compound  space group  case  method  remark  result  expt.
Rb2SrI3Br  Immm  -  r²SCAN shifted to the HSE06 gap + SOC  -  lowest photon energy with direct absorption coefficient α$_{dir}$ ≥ 1 μm⁻¹ 4.46 eV; computed absorption onset energy minus bandgap 0.09 eV; lowest photon energy with direct absorption coefficient α$_{dir}$ ≥ 10 μm⁻¹ 5.30 eV; α at 589 nm (direct transitions only) 0.00 per μm; maximum theoretical PV efficiency for a 0.5-micrometer-thick absorber (direct absorption only) 0.0 %  -
B2 IrAl  Pm-3m  at 12 GPa  r2SCAN meta-GGA  -  V/N 13 Å^3/atom  -
AlAsGe$_2$O$_8$  Cmmm  (010) surface plane  r2SCAN meta-GGA  about 0.5 eV more on a face of like energy  surface ionisation potential from a semi-local functional 8.23 eV; surface electron affinity at the semilocal level 5.86 eV  -
BrDyO$_4$W  P-1  -  r2SCAN meta-GGA  4f levels left out  computed VBM–CBM gap 2.9 eV  -
MgN$_4$TiZr$_2$  P4$_2$/mmc  -  r2SCAN meta-GGA  -  formation energy per atom -1.8 eV per atom  -
ordered TiS$_{0.5}$SeTe$_{0.5}$  P3m1  -  SCAN+rVV10  -  V/N 23 Å^3/atom  -
Ba$_2$O$_8$Pt$_3$  C2/m  electron transport  HSE06 + SOC  -  absolute Seebeck coefficient S(T = 300 K) at doping level N = 1e+18 cm⁻³ -689 μV/K; absolute Seebeck coefficient S(T = 300 K) at doping level N = 1e+19 cm⁻³ -490 μV/K; absolute Seebeck coefficient S(T = 300 K) at doping level N = 1e+20 cm⁻³ -293 μV/K; absolute Seebeck coefficient S(T = 300 K) at doping level N = 1e+21 cm⁻³ -104 μV/K  -
AlC$_2$Nb$_4$S  P-6m2  -  r2SCAN meta-GGA  -  mean Bader charge on niobium atoms 1.33 e; mean Bader charge on aluminum atoms -0.31 e; mean Bader charge on carbon atoms -1.88 e; mean Bader charge on sulfur atoms -1.25 e  -
P4/nmm WO3(001) on Pm-3m K3OI(100)  -  -  r²SCAN+rVV10 with HSE06 band edges  -  valence-band offset (film minus the substrate) -1.71 eV; conduction-band offset (film minus the substrate) -2.40 eV  -
H$_6$LuOs  R-3m  -  r2SCAN meta-GGA  -  mass per unit volume 9.487 g/cm3; ⟨d$_{NN}$⟩ 1.775 Å; lattice parameter a 4.432 Å; cell parameter along the c axis 11.46 Å; mean Lu-site bond distance (CN = 12) 2.428 Å  -
AmCeSe$_3$  Cmcm  -  r²SCAN+rVV10  -  formation energy per atom -2.0 eV per atom  -
Mg$_8$O$_{16}$V$_5$  C2/m  -  r²SCAN+U  -  B$_0$ 154 GPa  -
wurtzite aluminum nitride  P6$_3$mc  -  MEAM (force field)  -  V/N 10 Å^3/atom  volume 10.43 Å³/atom (diffraction)
ordered Ba$_{0.5}$Sr$_{0.5}$CuSF  P4mm  -  r2SCAN meta-GGA  -  electron polaron coupling constant α 2.01; polaron binding energy E$_{pol}$ (electron) 72 meV; electron polaron effective mass 0.83 m₀; Fröhlich coupling constant α for holes 3.67; E$_b$ (hole polaron) 135 meV; average energy of the polar longitudinal-optic modes 34 meV  -
B$_6$Nb$_4$Ta  Cmmm  -  r2SCAN meta-GGA  -  Fermi-level DOS projected onto Ta 5d orbitals (per eV per Ta atom) 0.41; Fermi-level DOS projected onto Nb 4d orbitals (per eV per Nb atom) 0.50; Fermi-level DOS projected onto B 2p orbitals (per eV per B atom) 0.063  -
UO3  P212121  P substituting for O (site 1 of 3), 1 in 24  DFT (PBEsol)  -  computed maximum gap around the Fermi energy 1.097 eV; computed energy gap between occupied and unoccupied states 0.000 eV  undoped UO3 (phase not stated): band gap 2.3 eV
Ba2PtCuAl4  Amm2  -  r2SCAN meta-GGA  -  EFG asymmetry parameter η at the Cu site 0.99; magnitude of C$_Q$(Cu) 7.89 MHz; highest NQR transition frequency for Cu 4.54 MHz  -
GaMoO$_6$Sr$_2$  P2$_1$/c  -  r²SCAN+U  -  zz component of the Sr electric-field-gradient tensor in its principal axis system 2.42 ×10²¹ V/m²; EFG asymmetry parameter η at the Sr site 0.73; magnitude of C$_Q$(Sr) 17.8 MHz; highest NQR transition frequency for Sr 2.84 MHz; zz component of the Ga electric-field-gradient tensor in its principal axis system 4.68 ×10²¹ V/m²; EFG asymmetry parameter η at the Ga site 0.31  -
Ga$_2$Ge$_4$O$_{12}$  P-1  -  a fit to the RPA's screening (on r²SCAN's bands)  -  screening wave vector 1.36 Å⁻¹  -
GaNScTi$_2$  P4/mmm  -  r2SCAN meta-GGA  -  σ$_{abs}$/V for a small spherical nanoparticle in water at λ = 400–700 nm 11 μm²/μm³; σ$_{abs}$/V for a small spherical nanoparticle in water at λ = 700–1350 nm 5.4 μm²/μm³  -
Ru5Rh7  Cmmm  -  r2SCAN meta-GGA  -  Fermi-level DOS projected onto Ru 4d orbitals (per eV per Ru atom) 0.96; Fermi-level DOS projected onto Rh 4d orbitals (per eV per Rh atom) 0.77  -
AlGa$_3$N$_3$P  Pm  silicon atom occupying a gallium lattice site (site 1 of 3), sublattice concentration 1/12  DFT (PBEsol)  -  ΔE$_{sub}$ 0.3 eV  -
BiC$_2$GaSc$_4$  P-6m2  -  r2SCAN meta-GGA  -  N(E$_F$) 0.25 per eV per atom  -
YGaI2Cl2  P-1  -1% biaxial strain in the (001) plane  HSE06 hybrid DFT  -  computed VBM–CBM gap 2.5 eV  -